First-principles data

## Ca3PI3 (I4_132, No. 214)
an estimate of Ce³⁺'s light (PBEsol ΔSCF and a learned potential's force constants) results
Ce(III) luminescence Stokes shift (est.): 0.32 eV
estimated FWHM of each of the two Ce³⁺ emission bands at 300 K: 220 meV